r2SCAN run on Mn2AsTe (I4/mmm, #139) finished: net spin moment = 0.00 μB per atom
r2SCAN run on LaScN2 (R-3m) finished: net spin moment = 0.00 μB per atom
r2SCAN run on Mn3Al4Si3 (Im-3m, #229) finished: net spin moment = 0.62 μB per atom
r2SCAN run on ScGa2 (Imma, #74) finished: net spin moment = 0.00 μB per atom
r²SCAN+rVV10 run on C14H10CuI2O5 (P-1, #2) finished: net spin moment = 0.00 μB per atom
r²SCAN+rVV10 run on MoBr4 (C2/m), +0.8% uniaxial strain along [001] finished: net spin moment = 0.20 μB per atom
r²SCAN+U run on Mg3Ti9O20 (P1) finished: net spin moment = 0.03 μB per atom
r2SCAN run on La6O8(O2) (C2/m) finished: net spin moment = 0.00 μB per atom
r2SCAN run on Co5Ni3 (Cmmm, #65), +1.5% strain applied along the [100] axis finished: net spin moment = 1.40 μB per atom
r²SCAN+U+rVV10 run on Fr2MnBr6 (Fm-3m, #225) finished: net spin moment = 0.00 μB per atom
r²SCAN+rVV10 run on ScCrTaO7 (P2_1/c, #14) finished: net spin moment = 0.00 μB per atom
r2SCAN run on Fe2Pt9In (P4/mmm, #123) finished: net spin moment = 0.00 μB per atom
r2SCAN run on Cs2LiCr(CN)6 (P21/c) finished: net spin moment = 0.00 μB per atom
r²SCAN+rVV10 run on InTaF8 (R-3m) finished: net spin moment = 0.00 μB per atom
r²SCAN+U run on CdVO3 (Pnma, #62) finished: net spin moment = 0.20 μB per atom [experimental value: net moment = 0.2 μB/atom (roughly, at 2 K, by SQUID magnetometry, on a polycrystal)]
r2SCAN run on VAu (P4/nmm, #129) finished: net spin moment = 0.45 μB per atom